Calculated properties

We ran r²SCAN with HSE06 band edges on a Br-on-O antisite in SrBiO2Br (space group Cmcm, no. 63) (remark: further charges may be stable) and found that its transition level above valence band (+1/0) is 2.98 eV, its transition level below conduction band (+1/0) is 1.28 eV, its transition level above valence band (0/-1) is 3.15 eV and its transition level below conduction band (0/-1) is 1.10 eV. We ran a learned potential, Reuss's bound at 300 K, on a structure that the potential relaxed and DFT didn't on marcasite-type osmium diantimonide and found that its Reuss bulk modulus at 300 K by a learned potential is 139.5 GPa. When conduction-band electrons in rhombohedral neodymium oxyfluoride is calculated with HSE06, the Seebeck coefficient at 900 K (doping 1e+18 per cm³) is -739 μV/K, the Seebeck coefficient at 900 K (doping 1e+19 per cm³) is -541 μV/K, the Seebeck coefficient at 900 K (doping 1e+20 per cm³) is -342 μV/K and the Seebeck coefficient at 900 K (doping 1e+21 per cm³) is -146 μV/K. When EuNi9In2 (space group P4/mbm, no. 127) is calculated with r²SCAN, the mean Bader charge (Eu) is 1.34 e, the mean Bader charge (Ni) is -0.24 e and the mean Bader charge (In) is 0.42 e. We ran r²SCAN on Zr3Nb4N7 (space group R-3m, no. 166) (P = 6 GPa) and found that its volume is 11.1 Å³ per atom. When a vacancy on the As sublattice in CdSiAsP (space group I212121, no. 24) is calculated with r²SCAN with HSE06 band edges (remark: further charges may be stable), the transition level above valence band (+3/+1) is 0.06 eV, the transition level below conduction band (+3/+1) is 1.78 eV, the transition level above valence band (+1/0) is 0.54 eV, the transition level below conduction band (+1/0) is 1.31 eV, the transition level above valence band (0/-1) is 0.86 eV and the transition level below conduction band (0/-1) is 0.98 eV. We ran SOGGA on InScO3 (space group R3c) and found that its volume is 12.1 Å³ per atom. When Sr3Pt2Bi3 (space group Cmcm, no. 63) is calculated with r²SCAN+rVV10, the energy of formation is -0.89 eV per atom. We ran r²SCAN on SrH2Cl4 (space group Fdd2) and found that its energy of formation is -1.51 eV per atom. When PbHg2ZnS4 (space group I-42m, no. 121) is calculated with PBEsol0+SOC, the lowest optical phonon at the zone centre (negative if imaginary) is 26.29 cm⁻¹. When Ti3AlC (space group Pm-3m) is calculated with LDA, the density of states within about 0.4 eV of the Fermi level is 0.634 states/eV per atom. We ran r²SCAN on the (114) surface of CuAl3P2Se2 (space group P-4m2) (ending in CuAl3P2Se2 over CuAl3P2Se2) and found that its empty surface states below conduction bottom is 0.42 eV and its tensile surface stress averaged over directions is 0.6 N/m. We ran r²SCAN on Sr2CeNb2N6 (space group I4/mmm) and found that its energy of formation is -1.46 eV per atom. We ran r²SCAN on AlTi4S8 (space group F-43m, no. 216) and found that its mean Bader basin volume (Al) is 5.5 Å³, its mean Bader basin volume (Ti) is 9.3 Å³ and its mean Bader basin volume (S) is 25.9 Å³. When a vacancy on the Te sublattice in Mg3HgTe4 (space group P-43m, no. 215) is calculated with DD-RSH-CAM (remark: further charges may be stable), the transition level above valence band (+2/0) is 1.43 eV and the transition level below conduction band (+2/0) is 1.08 eV. When Nd3TaO7 (space group C2221) is calculated with r²SCAN, the refractive indices for light polarised (along a) is 2.089, the refractive indices for light polarised (along b) is 2.099 and the refractive indices for light polarised (along c) is 2.062. When Sc3Co4Al (space group Pmmm, no. 47) is calculated with r²SCAN, the electrons per atom (filled shells, Sc 3d) is 2.0, the band centre from the Fermi level (filled shells, Sc 3d) is -1.83 eV, the electrons per atom (filled shells, Co 3d) is 7.9, the band centre from the Fermi level (filled shells, Co 3d) is -1.69 eV, the electrons per atom (filled shells, Al 3p) is 2.5 and the band centre from the Fermi level (filled shells, Al 3p) is -3.16 eV. When KIn2PuCl6 (space group C2, no. 5) is calculated with r²SCAN+U, the magnetisation is 0.17 T. We ran PBEsol on CsTlZn2Sb2 (space group P-3m1, no. 164) (remark: without LO-TO splitting) and found that its top optical phonon is 203 cm⁻¹. We ran r²SCAN on P on O's site in amorphous HfAl2O5 (mean over sites) (remark: the same calculation in HSE06 failed its lab check; a learned potential made the glass) and found that its transition level above valence band (+1/0) is 2.49 eV, its transition level above valence band (0/-1) is 2.22 eV and its transition level above valence band (+1/-1) is 2.35 eV. When Rh3Ga (space group Pm-3m, no. 221) is calculated with HSE06, the lowest optical phonon at the zone centre (negative if imaginary) is 148.5 cm⁻¹. When NiCo2Pt (space group P4/mmm) is calculated with SevenNet-l3i5 (machine-learned potential), the volume is 12.2 Å³ per atom. When rhombohedral LaNiO3 is calculated with r²SCAN+U, the shear modulus is 75.9 GPa, the Young's modulus is 199 GPa, the Poisson ratio is 0.31, the density is 7.16 g/cm³, the hydrostatic bulk modulus is 173 GPa and the universal anisotropy index is 0.28. In experiments on it, the density is 7.212 g/cm³ (perovskite, from unit-cell volume) and the bulk modulus is 188 GPa (powder, room-temperature measurement). We ran r²SCAN on Mg2TaIr3 (space group Cmmm, no. 65) and found that its interband ε2 (0.5 eV) is 54, its interband ε2 (0.75 eV) is 40, its interband ε2 (1 eV) is 36, its interband ε2 (1.25 eV) is 31, its interband ε2 (1.5 eV) is 27 and its interband ε2 (2 eV) is 20. When TaMoN (space group P4/nmm, no. 129) (gap: HSE06, wavelength: 365, period: 100, width: 30, height: 150) is calculated with PBEsol, with independent particles, the film's refractive index n at 365 nm is 3.87 and the film's extinction coefficient k at 365 nm is 3.04. We ran r²SCAN on AgCrTiS4 (space group I212121, no. 24) and found that its field gradient Vzz (Ti) is -1.71 ×10²¹ V/m², its field gradient's asymmetry (Ti) is 0.19, its quadrupole coupling size (Ti) is 10.2 MHz and its highest NQR line (Ti) is 2.18 MHz. When Sr2TeSeV4O16 (space group C2/m, no. 12) is calculated with PBEsol, the mean electron mass is 1.15 electron masses. When ScMgZn17 (space group R3m) is calculated with r²SCAN, the electrons per atom (filled shells, Sc 3d) is 2.4, the band centre from the Fermi level (filled shells, Sc 3d) is -1.59 eV, the electrons per atom (filled shells, Zn 3d) is 10 and the band centre from the Fermi level (filled shells, Zn 3d) is -7.98 eV. We ran r²SCAN on Rb6CaO4 (space group P63mc, no. 186) and found that its energy above hull is 0.0 meV/atom, its cohesive energy is 3.08 eV/atom and its density is 4.07 g/cm³. When Ba5GeBi2 (space group Pnma, no. 62) is calculated with r²SCAN+rVV10 shifted to the HSE06 gap, the refractive index at long wavelengths is 3.64, the electronic permittivity is 13.2, the refractive index at 589 nm is 3.35, the birefringence at long wavelengths is 0.183, the birefringence at 589 nm is 0.689 and the onset of direct absorption at 1 per μm is 0.87 eV. We ran HSE06 on vacancy-ordered double perovskite Rb2PtCl6 (space group Fm-3m) and found that its volume is 29.0 Å³ per atom. As measured, it has a volume of 26.81 Å³/atom (diffraction). When MgSb2Se4 (space group C2/m, no. 12) is calculated with r²SCAN+rVV10 and r²SCAN, the electron Frohlich coupling is 0.823, the electron polaron binding is 20 meV, the electron polaron mass is 0.29 m_e, the hole Frohlich coupling is 1.41, the hole polaron binding is 35 meV and the hole polaron mass is 0.95 m_e.